Calculations on Ca2 Ge1 Pd2 (P4/mbm) with r2SCAN yield a volume of 21 Å³ per atom.
With vdW-DF3-opt2, we obtain for Na1 P1 Zn1 (P4/nmm) a volume of 19 Å³ per atom.
Calculations on C2 Ge1 Si1 (P-6m2) (-3% uniaxial strain along [1-100]) with PBE+D3 yield a volume of 15 Å³ per atom.
When unstrained C (Fd-3m) is measured, the volume is 5.67 Å³/atom (diffraction). Calculations on C (Fd-3m) (+1.6% biaxial strain in the (001) plane) with PET-OMat-S (machine-learned potential) yield a volume of 6 Å³ per atom.